DFT results

Crystal & Symmetry & Case & Functional & Remark & Result & experiment \\
\hline
LiF & - & - & WC & doubtful: the pseudopotential, basis or grid may have caused an error & mean electron mass 0.85 electron masses & - \\
Ni$_{2}$MnNbO$_{6}$ & P1 & - & r2SCAN & - & density 5.78 g/cm³; cohesive energy 5.58 eV/atom & - \\
HfRbSe2 & R-3m & - & r2SCAN+rVV10 & - & width of the clear window above the lowest plasmon 0.36 eV; width of the hyperbolic range of photon energy 1.07 eV; chroma C* 12; lightness L* 54; redness a* -10; yellowness b* -7 & - \\
BaHgPb & P$\bar{3}$m1 & - & r2SCAN & - & density 8.62 g/cm³; energy above competing phases 33 meV/atom; cohesive energy 2.39 eV/atom; states at Fermi level 0.35 per eV per atom & - \\
ErScWO$_{6}$ & P312 & - & r2SCAN & 4f moments left out & net moment 0.00 μB per atom & - \\
Sr2AlOsO6 & Fm-3m & - & HSE06 & - & net moment 0.00 μB per atom & - \\
CsYO2 & P63/mmc & - & r2SCAN & - & static permittivity 16.1 & - \\
Ba2LuPaO6 & Fm-3m & - & r2SCAN & - & energy of formation -3.63 eV per atom & - \\
K2Be3S4 & P-4m2 & - & HSE06 & - & theoretical least direct gap 3.35 eV & - \\
KF$_{3}$ & R$\bar{3}$m & - & r2SCAN+rVV10 & - & lowest optical vibration 146 cm⁻¹; highest vibration at Γ, with the longitudinal shift 652 cm⁻¹; total width of the hyperbolic ranges 294 cm⁻¹ & - \\
briartite (Cu$_{2}$FeGeS$_{4}$) & - & - & PBE & - & net moment 0.00 μB per atom & - \\
FeCuAl$_{3}$ & P3m1 & - & r2SCAN, for the best-conducting or the mean polarisation & above a zero of ε1 at 1.70 eV that is too damped to count & energy of the lowest plasmon for the best-conducting or the mean polarisation 17.11 eV & - \\
In$_{4}$Se$_{3}$S & Cm & ultrathin sheet, 1 layer thick & PBE+D3(BJ) & - & cleavage energy 0.30 J/m² & - \\
Ba$_{4}$InNbO$_{8}$ & Cmmm & - & r2SCAN & - & energy of formation -2.90 eV per atom & - \\
AgInS2 & R-3m & - & LDA & - & density of states within about 0.2 eV of the Fermi level 0.226 states/eV per atom; mean Fermi velocity 3.801 10⁵ m/s & - \\
TaZr$_{2}$NbN$_{4}$ & P$\bar{6}$m2 & - & PBEsol & - & volume 11.0 Å³ per atom & - \\
ZrCu$_{2}$P$_{2}$ & P$\bar{3}$m1 & - & r2SCAN & - & spin polarisation of the current, negative for the minority spin 0.0 % & - \\
CrB-type NbB & - & spin polarization neglected & PBE & - & volume 11.5 Å³ per atom & NbB (Cmcm): volume 11.39 Å³/atom (diffraction) \\
M'-type YTaO$_{4}$ & - & (010) biaxial strain, ε = +2% & PET-OMat-S (machine-learned potential) & - & energy relative to the unstrained cell 9.813 meV/atom; mean in-plane stress, positive in tension 6.014 GPa & - \\
LiInGeTe$_{4}$ & I$\bar{4}$ & - & r2SCAN+rVV10 & - & density 5.18 g/cm³; cohesive energy 3.06 eV/atom & - \\
Tl$_{3}$WO$_{3}$F$_{3}$ & R3 & - & r2SCAN & - & volume 18.5 Å³ per atom & - \\
Be–As complex in 25-nm-thick Ga$_{26}$In$_{10}$N$_{36}$ & - & - & VASP (PBE+U) & - & log10 of the internal quantum efficiency at 10 A/cm² 1.95 % & - \\
ZnAlHfN$_{3}$ & R3m & - & r2SCAN & - & net moment 0.00 μB per atom & - \\
KAlSbCl$_{7}$ & R3 & - & PBE & - & density 1.94 g/cm³; energy above competing phases 26 meV/atom; cohesive energy 3.13 eV/atom & - \\